Formation energy: theory against experiment

PuBr3 (Cmcm)
- calculated, optPBE-vdW: -1.958 eV/atom
- calculated, rVV10: -1.972 eV/atom
- calculated, r²SCAN+D3(BJ): -2.172 eV/atom
- experiment: -793.3 kJ/mol, or -2.056 eV/atom (formation enthalpy, 298 K)

szmikite (MnSO4·H2O)
- calculated, r²SCAN+U+rVV10: -1.601 eV/atom
- calculated, r²SCAN+U: -1.616 eV/atom
- experiment: -1376 kJ/mol for MnH2SO5, or -1.585 eV/atom (formation enthalpy, 298.15 K, compiled experimental value)

α-Fe2O3 (R-3c)
- calculated, LAK: -1.85 eV/atom
- calculated, rVV10: -1.449 eV/atom
- calculated, PBE0: -1.766 eV/atom
- calculated, r2SCAN: -1.688 eV/atom
- calculated, HSE06: -1.758 eV/atom
- calculated, PBEsol: -1.309 eV/atom
- calculated, r²SCANh: -1.832 eV/atom
- calculated, PBE: -1.277 eV/atom
- experiment: -824.2 kJ/mol, or -1.708 eV/atom (formation enthalpy, haematite, 298.15 K)
- experiment: -196.5 kcal/mol, or -1.704 eV/atom (formation enthalpy, hematite, 298 K)
- experiment: -823 kJ/mol, or -1.71 eV/atom (formation enthalpy, 298 K)
- experiment: -824.25 kJ/mol, or -1.7086 eV/atom (formation enthalpy, α, 298 K)

L21 Co2FeGe
- calculated, PBEsol: -0.185 eV/atom
- calculated, PBE0: -0.31 eV/atom
- calculated, r2SCAN: -0.209 eV/atom
- calculated, LDA: -0.173 eV/atom
- calculated, PBE: -0.156 eV/atom
- calculated, PET-OMat (a learned potential that was trained on PBE), at its own relaxed structure and not DFT's: -0.167 eV/atom
- calculated, HSE06: -0.365 eV/atom
- calculated, HSE06+D3: -0.374 eV/atom
- experiment: -46 kJ/mol, or -0.12 eV per atom (formation enthalpy, at 298 K, by direct synthesis calorimetry)
- experiment: -46.39 kJ/mol, or -0.1202 eV/atom (formation enthalpy, powder, 298 K, high-temperature direct synthesis calorimetry)

BaSeO4 (Pnma)
- calculated, r²SCANh: -1.879 eV/atom
- calculated, r2SCAN: -1.875 eV/atom
- calculated, HSE06: -1.76 eV/atom
- calculated, the RPA on formation and cohesion (on r²SCAN's orbitals): -1.95 eV/atom
- calculated, HSE06+D3: -1.853 eV/atom
- calculated, r²SCAN+rVV10: -1.933 eV/atom
- experiment: -280 kcal/mol, or -2.024 eV/atom (formation enthalpy, 298 K)
- experiment: -1168 kJ/mol, or -2.018 eV/atom (formation enthalpy, powder, 298 K, precipitation calorimetry)

SrMg2 Laves phase
- calculated, PBEsol: -0.109 eV/atom
- calculated, PBE: -0.108 eV/atom
- calculated, PET-OMAD-S (machine-learned potential): -0.108 eV/atom
- calculated, MACE-MPA-0 (machine-learned potential): -0.1 eV/atom
- calculated, PET-MAD-S 1.6 (machine-learned potential): -0.126 eV/atom
- calculated, r2SCAN: -0.111 eV/atom
- calculated, PET-OMat-S (machine-learned potential): -0.099 eV/atom
- experiment: -21.4 kJ/mol, or -0.0738 eV per atom (formation enthalpy)
- experiment: -21.3 kJ/mol, or -0.0737 eV/atom (formation enthalpy, MgZn2 type (C14), 298 K)

CsMnCl3 (R-3m)
- calculated, r²SCAN+U: -1.964 eV/atom
- calculated, r²SCAN+rVV10: -2.03 eV/atom
- calculated, PBE: -1.539 eV/atom
- calculated, r²SCAN+U+rVV10: -1.982 eV/atom
- calculated, r2SCAN: -1.962 eV/atom
- experiment: -228.8 kcal/mol, or -1.984 eV/atom (formation enthalpy, CsMnCl3-I, rhombohedral, 298 K, solution calorimetry)

L12 PtCu3
- calculated, PBE: -0.136 eV/atom
- calculated, r2SCAN: -0.158 eV/atom
- calculated, rev-vdW-DF2: -0.136 eV/atom
- calculated, SevenNet-0 (machine-learned potential): -0.122 eV/atom
- calculated, LDA: -0.127 eV/atom
- calculated, HSE06: -0.189 eV/atom
- calculated, PBEsol: -0.131 eV/atom
- calculated, BLYP: -0.153 eV/atom
- experiment: -43.19 kJ/mol, or -0.1119 eV/atom (formation enthalpy, powder, direct synthesis calorimetry)
- experiment: -43.2 kJ/mol, or -0.112 eV per atom (formation enthalpy)

alpha-NiS (P63/mmc)
- calculated, LDA: -0.482 eV/atom
- calculated, PBE0: -0.8 eV/atom
- calculated, r2SCAN: -0.486 eV/atom
- calculated, PBE: -0.275 eV/atom
- calculated, PBEsol: -0.385 eV/atom
- calculated, rVV10: -0.283 eV/atom
- calculated, HSE06: -0.788 eV/atom
- calculated, vdW-DF3-opt2: -0.368 eV/atom
- experiment: -92.8 kJ/mol, or -0.481 eV/atom (formation enthalpy, NiAs type, 298 K)

NiBr2 (R-3m)
- calculated, rVV10: -0.666 eV/atom
- calculated, LDA: -0.692 eV/atom
- calculated, PET-OMat-S+D3(BJ) (machine-learned potential): -0.636 eV/atom
- calculated, PBE+D3(BJ): -0.587 eV/atom
- calculated, rev-vdW-DF2: -0.602 eV/atom
- calculated, r²SCAN+U+rVV10: -0.667 eV/atom
- calculated, PBE: -0.397 eV/atom
- calculated, MACE-MPA-0+D3(BJ) (machine-learned potential): -0.621 eV/atom
- experiment: -50.7 kcal/mol, or -0.733 eV/atom (formation enthalpy, 298 K)
- experiment: -212 kJ/mol, or -0.732 eV/atom (formation enthalpy, 298.15 K, solution calorimetry in HCl)
- experiment: -51.8 kcal/mol, or -0.749 eV/atom (formation enthalpy, CdCl2 type, 298 K)

alpha-WCl6
- calculated, BEEF-vdW: -1.014 eV/atom
- calculated, PBEsol: -0.93 eV/atom
- calculated, LDA: -1.092 eV/atom
- calculated, r2SCAN: -1.056 eV/atom
- calculated, vdW-DF-cx: -1.026 eV/atom
- calculated, PBE0: -0.885 eV/atom
- calculated, PBE: -0.925 eV/atom
- calculated, HSE06: -0.887 eV/atom
- experiment: -593.7 kJ/mol, or -0.879 eV/atom (formation enthalpy, 298.15 K)
- experiment: -602.5 kJ/mol, or -0.8921 eV/atom (formation enthalpy, 298 K)

K2UO4 (I4/mmm)
- calculated, PBE: -2.653 eV/atom
- calculated, HSE06: -2.787 eV/atom
- calculated, PBEsol: -2.664 eV/atom
- calculated, SevenNet-0 (machine-learned potential): -2.723 eV/atom
- calculated, r²SCAN+rVV10: -2.872 eV/atom
- calculated, MACE-MPA-0 (machine-learned potential): -2.816 eV/atom
- calculated, r²SCAN+D3(BJ): -2.871 eV/atom
- calculated, r2SCAN: -2.853 eV/atom
- experiment: -1921.3 kJ/mol, or -2.8447 eV/atom (formation enthalpy, 298 K)
- experiment: -1921 kJ/mol, or -2.845 eV/atom (formation enthalpy, 298.15 K, National Bureau of Standards evaluation of thermochemical measurements)